| formula | space group | system | measured | method | remark | result |
|---|---|---|---|---|---|---|
| tetragonal Rb2TcBr5F | I4mm | - | - | r2SCAN+rVV10 | - | atomic volume 30 Å³/atom |
| tetragonal Ca2Pd4AuSn3 | P-4m2 | - | - | DFT (r2SCAN) | - | elastic constant C11 82.3 GPa; elastic constant C12 78.5 GPa; elastic constant C13 94.6 GPa; elastic constant C33 129 GPa; elastic constant C44 22.3 GPa; elastic constant C66 19.3 GPa |
| monoclinic FePdSb4 | P2/m | double counting: fixed, kelvin: 600 | - | PBEsol+DMFT at 600 K with a fixed double counting, paramagnetic | - | DMFT bandgap Eg in the PM phase 0.0 eV; effective mass enhancement from dynamical mean-field theory 2.00; linear specific-heat coefficient γ (DMFT, per f.u.) 18.0 mJ/(mol K²); DMFT long-time local moment along one axis in the paramagnetic state, maximum over sites 0.70 Bohr magnetons; maximum root-mean-square z component of the instantaneous local moment in DMFT 1.75 Bohr magnetons |
| RbNa2H3 | Immm | - | - | hybrid DFT (HSE06) | - | theoretical band-gap energy 4.0 eV |
| BiNiO3 | P21/m | - | BiNiO3 (triclinic distorted perovskite, P-1): band gap = 1.1 eV (powder, soft X-ray emission and absorption) | hybrid DFT (HSE06) | - | theoretical minimum direct band gap 1.51 eV; theoretical band-gap energy (incl. SOC) 1.50 eV |
| rhombohedral PdRhO2 | R-3m | - | - | DFT (r2SCAN) | - | ħω_p 3.4 eV; rms Fermi velocity 0.60 ×10⁶ m/s; total DOS at the Fermi level (both spins) 0.14 per eV per atom; electron-phonon interaction constant λel-ph 0.12; transport electron-phonon coupling constant 0.14; λtr-weighted median phonon energy 12 meV |
| Rb3PuCl7 | Cm | - | - | r2SCAN+rVV10 | - | hole mass 2° off the ab-plane normal 1.5 m_0; hole effective mass along b 7.9 m_0 |
| tetragonal BeGaAlSe4 | I-4 | - | - | DFT (r2SCAN) | - | distance to the convex hull 0.0 meV/atom; atomization energy per atom 3.79 eV/atom; D_calc 4.45 g/cc |
| tetragonal Ta2W2Re | I4mm | - | - | DFT (PBEsol) | - | density of states N(E) averaged over approximately EF ± 0.2 eV 0.340 states/eV per atom; arithmetic mean of the Voigt and Reuss shear moduli 131.5 GPa; E_Hill 342.5 GPa; single-crystal elastic constant C11 480.4 GPa; single-crystal elastic constant C12 201.0 GPa; single-crystal elastic constant C13 190.6 GPa |
| orthorhombic Ba2Lu2O5 | Ima2 | conduction-band electrons | - | HSE06 with spin–orbit coupling | - | thermoelectric power at 600 K and a carrier density of 1e+18 cm⁻³ -500 uV/K; thermoelectric power at 600 K and a carrier density of 1e+19 cm⁻³ -304 uV/K; thermoelectric power at 600 K and a carrier density of 1e+20 cm⁻³ -129 uV/K |
| orthorhombic NaSnBr3 | Cmc21 | 2D slab, 1 layer | - | r2SCAN+rVV10 | - | cleavage energy 0.2 J m-2 |
| Mn15O20Br6 | Fm-3m | at 600 K | - | r2SCAN+U | These force constants put the top of the spectrum at 667 cm⁻¹, where frozen waves give 708, so the fit is doubtful | frequency at which the normalised accumulated lattice thermal conductivity for 100 nm crystallites reaches 50% 58 1/cm; frequency at which the normalised accumulated lattice thermal conductivity for 100 nm crystallites reaches 90% 241 1/cm |
| monoclinic Cu2CoCrO4 | C2/m | +2.4% biaxial strain in the (001) plane, other dimensions held | - | PET-OMat-S (machine-learned potential) | - | maximum zone-centre phonon frequency ω_max of the modelled cell 692.2 1/cm; E_strain 10.24 meV/atom; average in-plane stress (σxx + σyy)/2 (tensile > 0) 5.800 GPa |
| GaAlAs2 | P3m1 | - | - | DFT (LDA) | - | theoretical minimum direct band gap 0.717 eV |
| pyrite-type ZnSe2 | Pa-3 | temperature: 900, bands: hse06, carriers: electrons, doping: 19 | - | AMSET without the carriers' screening of phonons (r2SCAN's bands fitted to HSE06's, with spin-orbit coupling) | - | Seebeck coefficient calculated with AMSET at 900 K and an electron concentration of 10¹⁹ cm⁻³ -501 uV/K; AMSET-calculated power factor (PF) at 900 K, maximised over electron concentration 20.3 μW/(cm K²); peak n-type thermoelectric power factor S²σ at 900 K along the most favorable axis, from AMSET 20.3 μW/(cm K²); AMSET n-type PF_best/PF_worst at 900 K and the optimal doping for the best axis 1.0; peak dimensionless figure of merit for electron carriers at 900 K with an assumed phonon thermal conductivity κph 1.16 |
| monoclinic Be2Zn4S2TeSe3 | C2 | - | - | DFT (PBEsol) | - | atomic volume 20 Å³/atom |